Computed values

Compound; Space group; Case; Theory; Remark; Result; lab value
cubic K3Sb; Fm-3m; (100) surface, ending in half a plane of K over KSb, from the bulk band edges; r²SCAN+rVV10; -; surface electron affinity (EA) 0.62 eV; K3Sb (cubic, Fm-3m): surface electron affinity 0.9 eV (p-type photocathode)
ytterbium palladium arsenide YbPdAs; P-62m; -; r²SCAN; -; "mean Yb Bader volume 15.2 Å³; mean Pd Bader volume 19.9 Å³; mean As Bader volume 22.0 Å³"; -
Li3In(BO3)2; P2_1/c; -; r²SCAN; -; "electron effective mass along a direction 29° from [101] 0.54 m₀; electron effective mass along a direction 15° from [10−1] 0.67 m₀; electron effective mass along [010] 0.70 m₀"; -
NiTa3S6; P6322; (10-10) surface, ending in half a plane of Ta2S4 over NiTa2S4; r²SCAN; -; isotropic part of the surface stress tensor (positive for tension) 0.0 N/m; -
Ti2V2Pd; I4/mmm; -; r²SCAN; -; "imaginary part of the dielectric constant due to interband transitions at 0.5 eV 97; imaginary part of the dielectric constant due to interband transitions at 0.75 eV 71; imaginary part of the dielectric constant due to interband transitions at 1 eV 52; imaginary part of the dielectric constant due to interband transitions at 1.25 eV 41; imaginary part of the dielectric constant due to interband transitions at 1.5 eV 41; imaginary part of the dielectric constant due to interband transitions at 2 eV 26"; -
hafnium vanadium bromide HfVBr6; P-31m; -; r²SCAN+U+rVV10; -; "F_vib(50 K) 22 meV per atom; F_vib(100 K) 15 meV per atom; F_vib(200 K) -12 meV per atom; F_vib(298 K) -50 meV per atom; F_vib(600 K) -212 meV per atom; F_vib(1000 K) -486 meV per atom"; -
eta-AuSn4; Ccce; -; r²SCAN; -; "cell length a 6.548 Å; cell length b 11.929 Å; unit cell dimension c 6.543 Å"; a = 6.516 Å (298 K, Bond X-ray diffractometry, on the paper's own axes)
Sb2O3; Pccn; Sn on Sb's site; DD-RSH-CAM; -; "(+1/0) CTL above the VBM 0.96 eV; (+1/0) CTL below the CBM 2.89 eV; (0/−1) CTL above the VBM 1.25 eV; (0/−1) CTL below the CBM 2.60 eV"; -
Ba-La-Cu compound BaLa2Cu; P4mm; -; PET-MAD-S 1.6 (machine-learned potential); -; average volume per atom 33.8 Å^3/atom; -
Y4GeSeS2; P2/m; -; r²SCAN; -; "rigidity modulus 54.5 GPa; Young's modulus 134 GPa; Poisson's ratio σ 0.23; density 5.15 g/cm^3; bulk modulus of elasticity 83.6 GPa; universal anisotropy 0.74"; -
rubidium manganese scandium fluoride RbMnScF6; P312; -; r²SCAN+U; -; "convex hull distance ΔE_hull 40 meV per atom; density 3.08 g/cm^3"; -
Pt-Ni-Bi compound Pt6NiBi; P4/mmm; -; PBEsol; -; incompressibility 219 GPa; -
As2SeS2; P2_1/c; germanium-on-arsenic substitution, Wyckoff 4e, x = 0.29, y = 0.67, z = 0.98; HSE06; -; "(+1/0) CTL above the VBM 0.43 eV; (+1/0) CTL below the CBM 1.36 eV; (0/−1) CTL above the VBM 0.73 eV; (0/−1) CTL below the CBM 1.07 eV"; -
Sr-Rh-Zn compound SrRh4Zn8; I4/mmm; -; r²SCAN; -; "real part of the dielectric constant at a wavelength of 633 nm -3.7; Im(ε) at 633 nm 12"; -
Au-Zn-Sn compound Au6Zn5Sn; P2/m; -; r²SCAN; -; "real part of the dielectric constant at a wavelength of 633 nm -20; Im(ε) at 633 nm 17"; -
lead zirconium titanium oxide Pb2ZrTiO6; P4mm; -; r²SCAN; -; "in-plane (ab) hole effective mass 0.50 m₀; hole effective mass along [001] 1.2 m₀"; -
cesium europium zinc oxide CsEuZnO3; Cmcm; -; r²SCAN; -; "electron mass parallel to the a-axis 4.3 m₀; electron mass parallel to the c-axis 26 m₀"; -
Mg-Ti-Rh-In compound Mg2TiRh4In; P4/mmm; -; r²SCAN; -; "rigidity modulus 83.1 GPa; Young's modulus 213 GPa; Poisson's ratio σ 0.28; density 8.61 g/cm^3; bulk modulus of elasticity 165 GPa; universal anisotropy 0.04"; -
Y-Ir-Ag compound Y3IrAg2; Cmmm; -; r²SCAN; -; "volume-normalised absorption cross-section of a small spherical particle in water over 400–700 nm 26 μm²/μm³; volume-normalised absorption cross-section of a small spherical particle in water over 700–1350 nm 8.8 μm²/μm³"; -
W-Mo-Al compound W5MoAl2; P-4m2; -; r²SCAN; -; D(EF) with spin-orbit interaction 0.41 per eV per atom; -
Rb8O3Br2; P6_3mc; -; r²SCAN+rVV10; -; "convex hull distance ΔE_hull 86 meV per atom; E_coh per atom 2.71 eV/atom; density 3.03 g/cm^3"; -
chalcopyrite AgAlS2; -; -; r²SCAN; -; "axial thermal expansivity (1/a)(da/dT) at room temperature 12.9 ppm/K; axial thermal expansivity (1/b)(db/dT) at room temperature 12.9 ppm/K; linear thermal expansion coefficient along the c axis at room temperature -5.8 ppm/K"; -
Ca-Hf-Pd compound CaHf2Pd9; P4/mmm; -; r²SCAN; -; "nearest-neighbour Hf–Pd distance 2.74 Å; NN Pd–Pd separation 2.79 Å; nearest-neighbour Ca–Pd distance 2.84 Å"; -
barium cobalt titanium oxide Ba4CoTi2O10; Cmce; -; r²SCAN+U; -; "effective valence band density of states (300 K) 4.5e+20 cm^-3; spacing between the uppermost valence band and the next one of like spin 0.00 eV; energy spacing ΔE between the α- and β-spin valence-band tops 0.13 eV"; -
Sr2Ag3ZnGe4; P-4m2; -; r²SCAN; -; "strontium electric field gradient (Vzz) 2.55 ×10²¹ V/m²; EFG asymmetry (Sr) 0.28; unsigned quadrupole coupling constant (QCC) of Sr 18.8 MHz; highest NQR transition frequency for Sr 3.11 MHz; zinc electric field gradient (Vzz) -1.34 ×10²¹ V/m²; EFG asymmetry (Zn) 0.00"; -
lithium hafnium fluoride Li2HfF6; P-31m; oxygen-on-fluorine substitution; r²SCAN with HSE06 band edges; -; "0–0 transition energy for electron capture starting from charge state 0 5.46 eV; dFC (electron capture, initial charge state 0) 1.99 eV; mean phonon energy Eph for capture of an electron by the 0 charge state 57 meV; lower bound on the Huang–Rhys factor S for electron capture in charge state 0 34.9; photoluminescence peak energy for radiative recombination of a conduction-band electron with the defect in charge state 0 3.47 eV"; -
C14H10HgN6S2; C2/c; (20-1) surface, CNS (out of CHNS) termination above H (out of CH2), H (out of CH), a half layer of C, a half layer of C, Hg, HN, a half layer of C, a half layer of C, CHNS, C (out of CH), CH (out of CH2) and 2 N, from the bulk band edges; r²SCAN+rVV10; -; surface ionisation energy 6.65 eV; -
Sr3Zn2Sn4; C2/m; -; r²SCAN; -; "Drude plasma energy ħΩ_p 2.10 eV; rms band velocity at the Fermi level 4.50 ×10⁵ m/s; ρ·λ 56.1 ×10⁻¹⁶ Ω m²; ωp,min 1.23 eV; maximum plasma frequency 2.47 eV; ρλ along the most favorable axis 41.7 ×10⁻¹⁶ Ω m²"; -
amorphous Ti63La37 oxide; -; -; r²SCAN+rVV10; "a learned potential made the glass; this method failed its lab check; its conductivities tend to be low"; "AF thermal conductivity at room temperature 0.851 W/m-K; Dth at room temperature 0.354 mm²/s"; -
Zr-Co-In compound Zr2Co2In; P4/mbm; -; r²SCAN+SOC; -; "Co orbital moment for magnetization along the c axis 0.056 μB; Co orbital moment for magnetization along the a axis 0.060 μB"; -
europium silicide EuSi2; P6/mmm; -; r²SCAN; -; "real part of the dielectric constant at a wavelength of 633 nm -15; Im(ε) at 633 nm 16"; -
SrCr(AsO4)2; C2/m; -; r²SCAN+U; -; "Néel transition temperature 2.5 K; magnetic transition temperature (MFA) 14 K; Curie–Weiss temperature -11 K"; -